Calculated properties

When Ca2MgRh4As3 (P-4m2, no. 115) is calculated with r²SCAN, the plasma frequency is 3.21 eV, the rms Fermi velocity is 3.40 ×10⁵ m/s, the resistivity times mean free path is 19.5 ×10⁻¹⁶ Ω m², the lowest plasma frequency is 3.06 eV, the highest plasma frequency is 3.28 eV and the resistivity times mean free path along best axis is 17.8 ×10⁻¹⁶ Ω m².

When C12H20CoN2O12 (C2/m, no. 12) (under 0.5 GPa) is calculated with rVV10, the largest spin moment on one atom is 2.613 μB.

We ran r2SCAN+rVV10 on FeNbS5 (P21/m) and found that its mean on site force constant (Fe) is 111 N/m, its mean on site force constant (Nb) is 304 N/m and its mean on site force constant (S) is 146 N/m.

When K2Y2USe6 (C2/m, no. 12) is calculated with r2SCAN+rVV10 shifted to the HSE06 gap, the refractive index at long wavelengths is 2.16, the electronic permittivity is 4.68, the refractive index at 589 nm is 2.26, the birefringence at long wavelengths is 0.166, the birefringence at 589 nm is 0.211 and the onset of direct absorption at 1 per μm is 2.62 eV.

We ran GGA-PBEsol on SnTa2MoS6 (P6_322, no. 182) and found that its electronic permittivity is 13.97, its lowest optical vibration at Γ is 36 cm⁻¹, its highest vibration at Γ, with the longitudinal shift is 412 cm⁻¹, its mean Born charge of Mo is -3.20 e and its largest principal refractive index is 3.90.

We ran r2SCAN+rVV10 on GeSbTe3 (R-3, no. 148) and found that its rms displacement along one axis at 298 K (Ge) is 0.132 Å, its rms displacement along one axis at 298 K (Sb) is 0.146 Å and its rms displacement along one axis at 298 K (Te) is 0.139 Å.

When γ′-Fe4N (Pm-3m, no. 221) is calculated with r²SCAN, the site moments (N) is 0.07 μB.

We ran r²SCAN on Sc5BeAl4 (P4/mmm, no. 123) and found that its absorption of a small sphere in water (400 to 700 nm) is 14 μm²/μm³ and its absorption of a small sphere in water (700 to 1350 nm) is 3.8 μm²/μm³.

We ran r²SCAN on Ga4B6O15 (R3, no. 146) and found that its elastic constant (C11) is 129 GPa, its elastic constant (C12) is 47.3 GPa, its elastic constant (C13) is 74.1 GPa, its elastic constant (C33) is 339 GPa, its elastic constant (C44) is 74.8 GPa and its elastic constant (C14) is -13.4 GPa.

We ran r2SCAN + SOC on Sr2CoRhIn4 (Amm2, no. 38) and found that its spin magnetisation is 0.08 T.

We ran r²SCAN on cubic BaZrO3 (remark: without LO-TO splitting) and found that its highest zone-center phonon frequency is 495 cm-1. Experiment gives it a highest zone-centre phonon of 520 cm⁻¹ (cubic perovskite, ceramic, IR spectroscopy).

When Na2ZnSiSe2S2 (C2, no. 5) is calculated with r²SCAN, the lowest optical phonon at the zone centre (negative if imaginary) is 66.88 cm⁻¹, the mean electronic relative permittivity is 4.532 and the long-wavelength refractive index (mean over directions) is 2.129.

We ran r²SCAN on CsLaAu4 (P4/nbm) and found that its formation energy is -0.43 eV/atom.

We ran r²SCAN on Cr2P (P-62m) and found that its nearest neighbours (Cr–P) is 2.36 Å.

When Hf2ZrNi4Bi2Sb2 (I-42m, no. 121) is calculated with r2SCAN + SOC (remark: The undoped crystal's own electrons and holes change the coefficient by 10 μV/K or more up to 10¹⁸ per cm³ at 600 K and up to 10¹⁹ at 900 K, and the second set's often at heavier doping and lower temperature too. Those values, of which some even have their sign reversed, hang on the gap, and on giving electrons and holes the same relaxation time. HSE06 gives these bands a gap of 0.61 eV), the undoped Seebeck coefficient (a, 300 K) is 488 μV/K, the undoped Seebeck coefficient (a, 600 K) is 213 μV/K, the undoped Seebeck coefficient (a, 900 K) is 67 μV/K, the undoped Seebeck coefficient (c, 300 K) is -1126 μV/K, the undoped Seebeck coefficient (c, 600 K) is -621 μV/K and the undoped Seebeck coefficient (c, 900 K) is -399 μV/K.

When SrRuRhAs2 (I-4m2, no. 119) is calculated with r²SCAN, the resistivity times mean free path along worst axis is 36.5 ×10⁻¹⁶ Ω m².

When a sulfur-on-silicon antisite defect in HP2-SiS2 (at (0.2, 0.13, 0.66) on a 4e lattice site) is calculated with HSE06, the transition level above valence band (+2/+1) is 1.11 eV, the transition level below conduction band (+2/+1) is 2.75 eV, the transition level above valence band (+1/0) is 1.26 eV, the transition level below conduction band (+1/0) is 2.60 eV, the transition level above valence band (0/-1) is 2.36 eV and the transition level below conduction band (0/-1) is 1.50 eV.

We ran HSE06 + SOC on YSiTe3 (P-31m) and found that its undoped conductivity over relaxation time (a, 600 K) is 7.6e-05 ×10¹⁸ per Ω m s, its undoped conductivity over relaxation time (a, 900 K) is 0.0071 ×10¹⁸ per Ω m s, its undoped conductivity over relaxation time (c, 600 K) is 2.7e-05 ×10¹⁸ per Ω m s and its undoped conductivity over relaxation time (c, 900 K) is 0.0025 ×10¹⁸ per Ω m s.

When Ge3Si2C3 (P-6m2) is calculated with rev-vdW-DF2, the formation energy is 1.18 eV/atom.

We ran mBEEF on MgCdCu3Ga (P6_3mc, no. 186) (remark: doubtful: it includes the strain energy of another functional's geometry) and found that its energy of mixing from Mg2Cu3Ga and Cd2Cu3Ga in the P63/mmc structure is -28.52 meV/atom.

When F on O's site in amorphous Si4O5N2 (mean over sites, Fermi level at the valence band's top, against F2 molecules and O2 molecules) is calculated with r²SCAN (remark: the same calculation in HSE06 failed its lab check in oxides; a learned potential made the glass), the formation energy (charge +1) is -0.35 eV, the formation energy (charge 0) is 1.90 eV and the formation energy (charge -1) is 4.85 eV.

When C28H40N4O4 (P-1, no. 2) is calculated with r2SCAN+rVV10, the nearest neighbours (H–N) is 1.04 Å, the nearest neighbours (C–H) is 1.08 Å, the nearest neighbours (C–O) is 1.26 Å, the nearest neighbours (N–N) is 1.26 Å and the nearest neighbours (C–C) is 1.38 Å.

When Sc3Ga (P6_3/mmc, no. 194) is calculated with GGA-PBEsol (remark: the magnetic order is undecided), the largest atomic moment is 0.23 μB, the magnetisation is 0.14 T, the size of the spin polarisation at Fermi level is 27 % and the lead of parallel spins over the best other order is 3 meV per magnetic atom.

We ran r²SCAN on InO(OH) (P213) and found that its electrons per atom (filled shells, In 5s) is 0.6, its band centre from the valence band top (filled shells, In 5s) is -4.53 eV, its electrons per atom (filled shells, In 5p) is 0.7, its band centre from the valence band top (filled shells, In 5p) is -2.85 eV, its electrons per atom (filled shells, O 2p) is 4.9 and its band centre from the valence band top (filled shells, O 2p) is -2.15 eV.